Simulation summary

Q: What does r²SCAN give for Rh2 Ru1 in I4/mmm, #139?
A: The mean Bader effective charge Q_B of Ru is 0.19 e and the mean Bader effective charge Q_B of Rh is -0.09 e.

Task: estimate the r²SCAN with HSE06's shift result for non-crystalline Ta0.75Zn0.19Ti0.06O2.185 (remark: a learned potential made the glass).
Answer: theoretical optical band gap E_g from the Tauc plot 4.521 eV and refractive index at 633 nm 2.078

Task: estimate the SCAN result for orthorhombic Cs2SO4.
Answer: a-axis lattice constant 8.257 Å, b-axis lattice constant 6.230 Å and cell parameter along the c axis 10.890 Å
As measured, Cs2SO4 (Pnma) has a = 8.239, b = 6.256, c = 10.937 Å (diffraction, on the paper's own axes).

Q: What does r²SCAN+rVV10 give for ordered ZnTe0.5S0.5 in I-42d, #122?
A: The volume is 23.4 Å3/atom.

Task: estimate the r²SCAN result for a crystalline HfTi electrode on a-Al2O3, interfacial oxygen 7 nm⁻² (remark: a learned potential made the glass).
Answer: electrode work function (WF) after interface cleavage 3.885 eV and work of adhesion W_ad for rigid separation 2.476 J m⁻²

Q: What does PET-OMat-S (machine-learned potential) give for N1 Ta1 in P-62m, #189 (+1.6% biaxial strain in the (0001) plane, other dimensions held)?
A: The lowest optical phonon frequency at Γ (imaginary shown as negative) is 150.1 cm⁻¹.

Task: estimate the r²SCAN result for N3 Nb1 Ti2 in Immm, #71.
Answer: reflectivity for light of wavelength 450 nm 61 %, reflectivity for light of wavelength 550 nm 82 %, reflectivity for light of wavelength 633 nm 87 % and reflectivity for light of wavelength 650 nm 88 %

Task: estimate the r²SCAN result for Ga3 Mn1 in Pm-3m, #221.
Answer: theoretical density 6.97 g/cc, decomposition energy (negative if stable) 121 meV atom⁻¹, cohesive energy of the solid 2.97 eV per atom and density of states at the Fermi energy 0.43 per eV per atom

Task: estimate the r²SCAN+rVV10 result for Br1 Cl1 Cu1 O2 Pb2 in Cm, #8.
Answer: m_dh* 3.6 m0, VB effective density of states at 300 K 1.7e+20 per cm³ and splitting between the top valence band and the next same-spin band 0.17 eV

Task: estimate the HSE result for C14H14O3P2S in P-1, #2.
Answer: theoretical E_g 4.34 eV

Q: What does r²SCAN give for ScPdAuZn in F-43m?
A: The DOS(E_F) is 0.44 per eV per atom.

Q: What does r²SCAN, from the optical spectrum give for Ge1 La2 Si2 in Cmcm, #63?
A: The plasma frequency of the conduction electrons is 2.92 eV.

Task: estimate the r²SCAN result for SnGeO4 in I41md.
Answer: ε_∞ 4.13, lattice contribution to the static dielectric constant 11.1, index of refraction (n) 2.03, birefringence magnitude 0.082, sub-gap reflectivity R 0.116 and α_e 7.84 Å³ per formula unit

Q: What does r²SCAN+rVV10 give for zinc-blende CdSe in F-43m, #216?
A: The pressure coefficient of the highest-frequency mode is 5.6 cm-1/GPa, the Grüneisen parameter of the highest-frequency mode is 1.80, the minimum mode Grüneisen parameter for frequencies at or above 50 cm-1 is 1.8 and the bulk modulus (K) is 54 GPa.
In experiments on CdSe (wurtzite, P63mc), the bulk modulus is 53 GPa.

Q: What does r²SCAN give for In2CrPuO8 in Cmmm?
A: The minimum chromium–oxygen bond distance d_min is 1.85 Å, the minimum plutonium–oxygen bond distance d_min is 2.03 Å and the minimum indium–oxygen bond distance d_min is 2.13 Å.

Q: What does r²SCAN give for Bi1 Mg5 Rh6 in Cmmm, #65?
A: The real part ε_1 of the complex permittivity for 633 nm light is -4.2 and the imaginary permittivity ε″ at 633 nm is 18.

Q: What does r²SCAN give for Mg13In3 in Amm2?
A: The plasma frequency ω_p is 5.43 eV, the rms band velocity at the Fermi level is 8.45 ×10⁵ m/s, the λ × ρ_0 is 15.1 ×10⁻¹⁶ Ω m², the lowest Drude plasma frequency is 5.13 eV, the plasma frequency along the direction where it is highest is 5.67 eV and the figure of merit ρλ along the optimal transport axis is 14.3 ×10⁻¹⁶ Ω m².

Task: estimate the r²SCAN result for C1 N2 O2 Sm2 in P-3m1, #164 (at 300 K).
Answer: 3rd-order/2nd-order force ratio in percent for thermal displacements with classical statistics 16, Γ_4ph as a percentage of Γ_total for heat-carrying phonons 15 and coherence contribution to lattice thermal conductivity in percent 3

Task: estimate the r²SCAN with HSE06 band edges result for antisite scandium on the silver sublattice in Ag1 Sc1 Se2 in P-3m1, #164 (remark: further charges may be stable).
Answer: (2+/+) thermodynamic transition level above the valence band edge 1.10 eV and (2+/+) thermodynamic transition level below the conduction band edge 0.42 eV

Task: estimate the r²SCAN+rVV10 result for Ba4 Se3 Si2 Te5 in P1, #1.
Answer: E_hull 7 meV atom⁻¹, cohesive energy of the solid 4.26 eV per atom, theoretical density 5.13 g/cc and formation energy per atom including spin-orbit coupling -1.455 eV per atom

Q: What does r²SCAN give for Ga4 Pt2 Sc1 Y1 in Amm2, #38?
A: The absorption cross section per particle volume (C_abs/V) for a small sphere immersed in water, 400 to 700 nm is 15 μm²/μm³ and the absorption cross section per particle volume (C_abs/V) for a small sphere immersed in water, 700 to 1350 nm is 5.5 μm²/μm³.

Q: What does r²SCAN give for Ir4 La3 Mg4 in Immm, #71?
A: The La 5d projected DOS at the Fermi level (states/eV per La atom) is 0.52, the La 4f projected DOS at the Fermi level (states/eV per La atom) is 0.057 and the Ir 5d projected DOS at the Fermi level (states/eV per Ir atom) is 0.25.

Q: What does HSE give for C_Si substitutional defect at the Si(110)/C49-TiSi2(021) interface (1.19×10¹⁴ per cm²) (remark: the contact is strongly strained; an idealized interface; the same calculation in r2SCAN failed its lab check)?
A: The relative energy E_rel on an interior Si lattice site (main interface site taken as zero) is 0.94 eV, the substitutional impurity energy in the third atomic plane of silicon, referenced to the principal interface site is 0.60 eV, the ΔE (substituting for Si in Si atomic layer 2, relative to the main interface site) is 0.00 eV, the substitutional impurity energy in the first atomic plane of silicon, referenced to the principal interfacial site is 0.19 eV and the −E_seg for a dopant on the Si site in bulk C49-TiSi2, with E_seg = E(main interface site) − E(bulk) is 1.77 eV.

Q: What does r²SCAN give for Fe1 Ge1 in Pnma, #62?
A: The μ_Fe is 2.28 μB and the μ_Ge is -0.11 μB.
In experiments on Fe1 Ge1 (B35-type hexagonal kagome (CoSn type), P6/mmm), the ordered moment is 1.5 μB (single crystal, for Fe, neutron scattering).

Q: What does r²SCAN give for Ag1 Fr1 N2 O6 in C2/m, #12?
A: The EFG tensor eigenvalue V_zz for Fr is -11.2 ×10²¹ V/m², the francium electric field gradient (EFG) asymmetry parameter is 0.70, the EFG tensor eigenvalue V_zz for Ag is 8.28 ×10²¹ V/m² and the silver electric field gradient (EFG) asymmetry parameter is 0.97.

Q: What does HSE give for Cu1 Rb2 S4 Ta1 in Fddd, #70?
A: The theoretical smallest valence-to-conduction band separation at the same k-point is 3.59 eV, the theoretical energy gap including spin-orbit interaction is 3.40 eV and the theoretical spin-orbit-corrected direct band-gap energy is 3.58 eV.

Q: What does HSE give for Cd1 Cs1 F4 K1 in I4mm, #107?
A: The theoretical E_g is 6.01 eV.

Q: What does r²SCAN give for Mn3 Ni12 Zr1 in P4/mmm, #123?
A: The theoretical E_g is 0.00 eV.

Task: estimate the LDA result for Ga1 K1 Se2 in C2/c, #15.
Answer: average electron effective mass 0.23 m0

Task: estimate the r²SCAN+rVV10 result for 1T-Ta2CS2.
Answer: shear modulus of elasticity 52 GPa and elastic modulus 127 GPa

Task: estimate the r²SCAN+rVV10 result for a film of FeAl6(100) on Mg2Ge(110).
Answer: shortest nearest-neighbour distance across the interface 2.62 Å and potential step due to the interface dipole 0.16 eV

Q: What does r²SCAN give for Hf2 N2 Rh1 in I4/mmm, #139?
A: The electrical resistivity at 300 K is 16.0 uOhm cm.